Simulation summary

* YTeI (Pmmn): r²SCAN+rVV10 calculated least direct gap with spin-orbit coupling 1.47 eV
* K2Fe2O7B2 (P321): r²SCAN+U, with HSE06's ε∞ highest vibration at Γ, with the longitudinal shift 1359 cm⁻¹, largest principal refractive index 1.70
* Sr2O4 (Cmcm): a fit to the RPA's screening (on r²SCAN's bands) inverse range of the screening 1.36 Å⁻¹
* amorphous Si4O5N2, Hf on Si's site: HSE06 (remark: this method missed its lab check in oxides; a learned potential made the glass; HSE06 spreads holes too much in silica) standard deviation over sites of the vertical level above valence band (charge -1 to 0) 1.31 eV
* OsSrBaH6 (F-43m): HSE06 volume 13.4 Å³/atom
* Ag2CdSiS4 (Pmn21): HSE06 calculated band gap 2.21 eV; vs experiment: band gap = 2.56 eV (powder, diffuse reflectance)
* Ca2SrSe3 (Immm): r²SCAN+rVV10 bulk modulus 51 GPa
* RhCuF6 (R-3): r2SCAN vibrational free energy (50 K) 57 meV/atom, vibrational free energy (100 K) 56 meV/atom, vibrational free energy (200 K) 46 meV/atom, vibrational free energy (298 K) 28 meV/atom, vibrational free energy (600 K) -65 meV/atom, vibrational free energy (1000 K) -245 meV/atom
* AuAg3La2 (Pmm2): r2SCAN resistivity times mean free path along worst axis 19.1 ×10⁻¹⁶ Ω m²
* GaNb (Cmcm): HSE06 (remark: without LO-TO splitting) highest zone-center phonon frequency 305 cm-1
* NbBiO4 (C2/c): LDA (remark: doubtful: it includes the strain energy of another functional's geometry) formation energy -2.49 eV/atom
* CoRb2F4 (I4/mmm), at 300 K: r²SCAN+U lattice thermal conductivity 2.4 W/(m K), isotopically pure lattice thermal conductivity 2.4 W/(m K), lattice thermal conductivity in 100 nm grains 1.8 W/(m K), lattice thermal diffusivity 1.0 mm²/s, isochoric heat capacity 2.26 MJ/(m³ K), heat capacity weighted anharmonic linewidth percent of frequency 5.3
* AgCuCdSiTe4 (I-4), Te vacancy: HSE06 transition level above valence band (0/-2) 1.10 eV, transition level below conduction band (0/-2) 0.07 eV
* cubic MnCsCl3: r2SCAN hole mass (harmonic mean over directions) 1.282 m_e, largest spin moment on one atom 4.491 μB
* 1L-WTeSe/1L-ZrSeS: HSE06 with r²SCAN's spin-orbit shift calculated lower sheet's gap 1.376 eV, calculated upper sheet's gap 1.493 eV
* SrCuCoF6 (C2): r²SCAN+U and HSE06 largest shear thickness coupling k2 6.2 %, largest clamped film e31f 0.43 C/m², largest harvesting figure 3.0 GPa
* Ba5Se4S (Immm), hole carriers: HSE06 + spin-orbit coupling Seebeck coefficient at 300 K (doping 1e+18 per cm³) 538 μV/K, Seebeck coefficient at 300 K (doping 1e+19 per cm³) 342 μV/K, Seebeck coefficient at 300 K (doping 1e+20 per cm³) 164 μV/K, Seebeck coefficient at 300 K (doping 1e+21 per cm³) 64 μV/K
* MoTa3Se8 (Imm2): rev-vdW-DF2 volume 21.7 Å³/atom
* AgTaHf2 (P4/mmm): r2SCAN interband ε2 (3 eV) 9.6, interband ε2 (5 eV) 7.5
* (112)-oriented PtRuNb3B4 surface (Pmmn): PBEsol surface energy 2.63 J/m2
* RbCsBr4 (C2/m): r2SCAN (remark: doubtful) mean electron effective mass 1.11 m_e
* InZnSr2O5 (Cmc2_1): r2SCAN elastic constant (C44) 47.7 GPa, elastic constant (C55) 54.0 GPa, elastic constant (C66) 68.6 GPa
* CuDyEuS3 (Pnma): r2SCAN elastic constant (C11) 117 GPa, elastic constant (C12) 27.2 GPa, elastic constant (C13) 36.4 GPa, elastic constant (C22) 146 GPa, elastic constant (C23) 38.9 GPa, elastic constant (C33) 90.9 GPa
* C4H10CuIN2 (C2/m): r²SCAN+rVV10 formation energy -0.17 eV/atom